Computed values

| formula | space group | case | functional | remark | result | experiment |
|---|---|---|---|---|---|---|
| monoclinic bismuth tetroxide (BiO<sub>2</sub>) | C2/c, no. 15 | - | PBEsol | - | volume per atom 14.1 Å³/atom | volume = 13.98 Å³/atom (diffraction) |
| tetragonal TiMn<sub>2</sub>Co<sub>5</sub> | I4/mmm, no. 139 | - | r2SCAN | - | principal EFG component V<sub>zz</sub> at the Ti site -0.17 ×10²¹ V/m²; electric field gradient asymmetry η at the titanium nucleus 0.00; absolute value of the nuclear quadrupole coupling constant of titanium 1.03 MHz; frequency of the uppermost Ti NQR line 0.222 MHz; principal EFG component V<sub>zz</sub> at the Mn site 0.83 ×10²¹ V/m²; electric field gradient asymmetry η at the manganese nucleus 0.00 | - |
| A-site-ordered perovskite GdCu<sub>3</sub>Mn<sub>4</sub>O<sub>12</sub> | - | - | r²SCAN+U | - | Bader volume averaged over Gd sites 12.8 Å3; Bader volume averaged over Cu sites 9.4 Å3; Bader volume averaged over Mn sites 6.7 Å3; Bader volume averaged over O sites 10.4 Å3 | - |
| tetragonal Ba<sub>2</sub>CaZn<sub>2</sub>As<sub>2</sub>F<sub>4</sub> | I4/mmm, no. 139 | wavelength: 193 | HSE06 with independent particles | - | HSE06 absorption coefficient at 193 nm 122.73 per μm; ion-clamped IPA dielectric constant computed on HSE06 bands 5.83 | - |
| trigonal Ca<sub>2</sub>(O<sub>2</sub>)Cl<sub>2</sub> | P-3m1, no. 164 | - | r²SCAN+rVV10 | - | volume per atom 19.9 Å³/atom | - |
| tetragonal OsGa<sub>3</sub> | P4<sub>2</sub>/mnm, no. 136 | temperature: 300 K | r2SCAN | - | force from third-order IFCs as % of that from second-order IFCs at classical thermal displacements 14; four-phonon scattering as a percentage of all scattering of heat-carrying phonons 5; percent of lattice heat conduction due to interband phonon tunneling 3 | - |
| cubic MnPo | F-43m, no. 216 | temperature: 300 | Boltzmann equation in r²SCAN+rVV10 | without scattering by spins | isotropically averaged lattice contribution to the thermal conductivity at 300 K (vdW-corrected r2SCAN) 4.23 W/(m K); minimum over directions of the lattice thermal conductivity κ<sub>l</sub> at 300 K from r2SCAN Boltzmann transport 4.23 W/(m K); r2SCAN Boltzmann-transport lattice thermal conductivity anisotropy (highest/lowest direction) at 300 K 1.00 | - |
| niobium carbide (100)/copper gallium sulfide (101) stack | - | - | r²SCAN+rVV10 | this method failed a lab check: work of separation | work of separation (WoS) 0.960 J m-2 | - |